Simulation summary

Formula, Space group, Case, experimental value, Method, Remark, Result
cristobalite-type BPO4, I-4, +2% biaxial strain in the (100) plane, unstrained BPO4 (I-4): volume 10.38 Å³/atom (diffraction), PBEsol+D3, -, atomic volume 10.3 Å³ per atom
Ce2Os3Ir, No. 194, -, -, DFT (PBE), -, atomic volume 18.5 Å³ per atom
YPd2Si2, No. 139, -, -, DFT (r2SCAN), -, calculated density 6.98 g/cm^3; DOS at E_F 0.43 per eV per atom
TiW2VC2, No. 6, -, -, DFT (r2SCAN), -, "near-Fermi-level density of states (DOS, window half-width ≈ 0.4 eV) 0.424 states/eV per atom"
rock salt potassium bromide, -, -, -, r²SCAN+rVV10, -, pressure dependence of the mean index of refraction d⟨n⟩/dP 20.67 10⁻³ per GPa; largest stress-optical coefficient 9.5 per TPa; maximum M_2 (longitudinal acoustic mode) 8.95 10⁻¹⁵ s³/kg; maximum n⁷p²/(ρv) for Brillouin scattering 129.2 10⁻⁹ m² s/kg
Ta, Fd-3m, -, -, DFT (PBE), -, formation energy 0.11 eV per atom
RbZnAlP2, No. 119, -, -, Boltzmann equation in r²SCAN, -, ratio of coherence conductivity κ_c to total lattice thermal conductivity κ_L at 300 K (BTE with the r2SCAN functional) 2 %; mean κ_lat at T = 300 K obtained by solving the phonon Boltzmann equation with r2SCAN force constants 4.06 W/mK
Tl7Sm6InSe14, No. 148, -, -, hybrid DFT (HSE06), 4f levels left out, bandgap calculated with spin–orbit coupling (SOC) 0.98 eV
1T-HfS2, P-3m1, "sheet, 1 layer", -, r²SCAN+D3(BJ), -, cleaving energy 0.33 J/m^2
LiPd2Sn, No. 225, -, "a = 6.264 Å (Heusler L21, 300 K, powder XRD)", DFT (PBEsol), -, calculated density 9.191 g/cm^3; average nearest-neighbor distance ⟨d_NN⟩ 2.708 Å; lattice parameter a 6.254 Å; mean distance d_avg of the 8 nearest atoms from the Li site 2.708 Å
NdMg3, R-3m, no spin, -, DFT (PBE), -, K_0 37 GPa
CuThCl, No. 164, -, -, optB86b-vdW, -, magnetization M 0.00 μB per atom
NbPb7Se2, No. 156, -, -, DFT (r2SCAN), -, calculated density 9.90 g/cm^3; decomposition energy (negative if stable) 14 meV atom⁻¹; cohesive energy E_c 3.44 eV per atom; DOS at E_F 0.48 per eV per atom
Na2PtH4, I4/mmm, "temperature: 600, bands: hse06, doping: 20", -, "Boltzmann transport at a constant relaxation time (r²SCAN's bands fitted to HSE06's, with spin-orbit coupling)", -, "CRTA Seebeck coefficient α at a p-type carrier density of 10²⁰ cm⁻³ and 600 K 380 μV K⁻¹; conductivity effective mass at a hole concentration of 10²⁰ cm⁻³ and 600 K 4.23 mₑ; Fermi surface complexity factor at 600 K for a hole concentration of 10²⁰ cm⁻³ 1.1; p-type PF_max (600 K, τ = 10 fs) 20.5 μW/(cm K²); (S²σ)_max for hole doping along the highest-PF axis (CRTA, τ = 10 fs, T = 600 K) 39.7 μW/(cm K²); thermoelectric power factor (PF) anisotropy ratio, best/worst axis, with hole doping optimised for the best axis (T = 600 K) 3.6"
A15 V3Ir, Pm-3n, -, -, MACE-MPA-0 (machine-learned potential), without LO-TO splitting, ω_max(Γ) 214 cm⁻¹
LaMgZn2, Fm-3m, -, -, DFT (r2SCAN), -, r2SCAN resistivity of a square wire of width 8 nm at 300 K 34.2 μΩ-cm
Zn2SnTe4, I-4, -, -, hybrid DFT (HSE06), -, atomic volume 32.4 Å³ per atom
BaMg2RhH8, No. 164, -, -, "r²SCAN+rVV10, from the Fermi surface", -, mean free-carrier plasma frequency ω_pl 2.98 eV
ordered In0.5Ga0.5N, No. 115, -, -, PW91+SOC, -, direction-averaged hole mass m_h (harmonic mean) 0.134 mₑ
Sr3SnSe4, P4/mmm, -, -, r²SCAN+rVV10, -, K_0 49 GPa
Nd2HgO4, No. 12, -, -, r²SCAN+rVV10, -, calculated density 7.96 g/cm^3; decomposition energy (negative if stable) -65 meV atom⁻¹
NaCuNb2S4, P3m1, -, -, DFT (r2SCAN), -, calculated density 4.86 g/cm^3; decomposition energy (negative if stable) 36 meV atom⁻¹; cohesive energy E_c 4.90 eV per atom
SrCd4, No. 74, -, -, DFT (r2SCAN), -, "solar absorptivity of a planar surface 20 %; plasmonic FOM (−Re ε/Im ε) at 350 nm 1.40; reflectance at 350 nm 65 %; T_vis (daylight, 10 nm thick film) 31 %; reflectance difference between polarizations at 350 nm 22 points"
ordered Al0.5Ga0.5P, No. 115, -, -, DFT-LDA, -, atomic volume 19.8 Å³ per atom
Zr6CN5, No. 12, -, -, PET-OMAD-S (machine-learned potential), -, formation energy -1.83 eV per atom
Ba2OF2, No. 164, -, -, hybrid DFT (HSE06), -, computed electronic band gap 5.11 eV
TiNbTaAl5, No. 123, -, -, PET-MAD-S 1.6 (machine-learned potential), -, formation energy -0.35 eV per atom
Pb2DyTaO6, No. 146, -, -, a switching path (energies and Berry phases in PBEsol), -, ideal polarisation reversal field 4.1 MV/cm
K3LiBe2F8, P-3m1, -, -, DFT (r2SCAN), -, r2SCAN electronic dielectric constant 1.94
aluminum antimonide, -, at 6 GPa, "AlSb (F-43m) at ambient pressure: Poisson's ratio 0.26 (polycrystal, 298 K), longitudinal speed of sound 4.85 km/s (298 K), transverse speed of sound 2.84 km/s; AlSb (zincblende, F-43m) at ambient pressure: Debye temperature 292 K (300 K)", DFT-LDA, -, VRH Poisson's ratio 0.336; aggregate compressional wave velocity V_P 5.062 km s⁻¹; transverse elastic wave velocity in the polycrystal 2.516 km s⁻¹; Θ_D (elastic) 283.5 K
Sr2AgPBr2, No. 166, -, -, r²SCAN+rVV10, -, calculated density 4.48 g/cm^3; decomposition energy (negative if stable) 39 meV atom⁻¹; cohesive energy E_c 3.88 eV per atom
BaSbH, No. 44, -, -, r²SCAN+rVV10, -, atomic volume 29.6 Å³ per atom